{"formula": "GaIn2As2Sb", "sg": "I-4m2, No. 119", "xc": "r²SCAN", "average volume per atom [Å^3/atom]": 28.6}
{"formula": "LaDyRu2Si2", "sg": "P4/nmm, No. 129", "xc": "r²SCAN", "average volume per atom [Å^3/atom]": 20.5}
{"formula": "Sc3PbN", "sg": "Pm-3m, No. 221", "xc": "r²SCAN", "average volume per atom [Å^3/atom]": 17.9}
{"formula": "alpha-Hf", "xc": "GGA-PBEsol", "average volume per atom [Å^3/atom]": 21.6, "experiment": "volume 22.38 Å³/atom (diffraction)"}
{"formula": "Mg6IrGe2H6", "sg": "P-3m1, No. 164", "xc": "r²SCAN", "average volume per atom [Å^3/atom]": 13.5}
{"formula": "TiV2Ru5Ge2", "sg": "R3m, No. 160", "xc": "r²SCAN", "average volume per atom [Å^3/atom]": 13.6}
{"formula": "CaGa2", "sg": "Imma, No. 74", "xc": "r²SCAN", "average volume per atom [Å^3/atom]": 20.9}
{"formula": "V2CoB6", "sg": "R-3m, No. 166", "xc": "r²SCAN", "average volume per atom [Å^3/atom]": 7.8}
{"formula": "RbSnBSe3", "sg": "Cm", "xc": "r²SCAN+rVV10", "average volume per atom [Å^3/atom]": 31.3}
{"formula": "B1 PbSe", "xc": "r²SCAN", "average volume per atom [Å^3/atom]": 29.5, "experiment": "volume 28.71 Å³/atom (diffraction)"}
{"formula": "MgSnF4", "sg": "C2/c", "xc": "r²SCAN+rVV10", "average volume per atom [Å^3/atom]": 12.7}
{"formula": "Ga4Sb3P", "sg": "P-43m, No. 215", "xc": "GGA-PBEsol", "average volume per atom [Å^3/atom]": 26.2}
{"formula": "Rb2BeSiO4", "sg": "F-43m, No. 216", "xc": "LDA", "average volume per atom [Å^3/atom]": 12.9}
{"formula": "Cd3AsAt3", "sg": "Amm2, No. 38", "xc": "r²SCAN+rVV10", "average volume per atom [Å^3/atom]": 38.4}
{"formula": "Au4AgPdSn6", "sg": "P3m1, No. 156", "xc": "GGA-PBEsol", "average volume per atom [Å^3/atom]": 22.0}
{"formula": "WC-type HfS", "xc": "PET-OMAD-S (machine-learned potential)", "average volume per atom [Å^3/atom]": 16.6}